| formula | space group | theory | remark | result | observed |
|---|---|---|---|---|---|
| trigonal Mg2SrS3 | P-3m1 | PET-OMAD-S (machine-learned potential) | - | 298.15 K entropy 172.20 J/(mol K) | - |
| a-Ta0.55Al0.18Nb0.16Hf0.11O2.26 | - | r2SCAN+rVV10 | a learned potential made the glass | vibrational entropy at 300 K 2.31 k_B per atom; zero-point energy 74.6 meV per atom | - |
| tetragonal Hf4RuRh | P4/mmm | PBEsol+DMFT | - | Sommerfeld parameter γ 9.606 mJ/(mol K²) | - |
| tetragonal YBiTe | I4/mmm | r2SCAN+rVV10 | - | energy above the ground-state hull 11 meV per atom; cohesive energy 4.32 eV atom⁻¹; DOS at the Fermi level 0.11 per eV per atom; bare Sommerfeld coefficient 0.78 mJ/(mol K²); D_calc 7.95 g/cm^3; SOC-corrected formation energy -1.182 eV atom⁻¹ | - |
| monoclinic Li3Cd2IrO6 | C2/m | r2SCAN | - | energy above the ground-state hull 70 meV per atom; cohesive energy 4.04 eV atom⁻¹; DOS at the Fermi level 0.15 per eV per atom; bare Sommerfeld coefficient 4.3 mJ/(mol K²); D_calc 6.71 g/cm^3; SOC-corrected formation energy -1.467 eV atom⁻¹ | - |
| orthorhombic CrNiIr2 | Pmmm | r2SCAN | - | energy above the ground-state hull 83 meV per atom; cohesive energy 5.70 eV atom⁻¹; DOS at the Fermi level 1.08 per eV per atom; bare Sommerfeld coefficient 10.20 mJ/(mol K²); D_calc 15.89 g/cm^3; SOC-corrected formation energy -0.111 eV atom⁻¹ | - |
| a-Si0.56La0.3Ti0.14O1.85 | - | r2SCAN+rVV10 | a learned potential made the glass | vibrational entropy at 300 K 2.14 k_B per atom; zero-point energy 85.8 meV per atom | - |
| rhombohedral YAlO3 | R-3c | r2SCAN | - | isochoric heat capacity CV at T = 50 K 11.5 J/(mol K); isochoric heat capacity CV at T = 100 K 32.0 J/(mol K); isochoric heat capacity CV at T = 200 K 68.0 J/(mol K); isochoric heat capacity CV at T = 298 K 90.0 J/(mol K); isochoric heat capacity CV at T = 600 K 113.5 J/(mol K); isochoric heat capacity CV at T = 1000 K 120.5 J/(mol K) | YAlO3 (Pnma): heat capacity = 91.3 J/(mol K) (298 K, quoted from Aggarwal et al.) |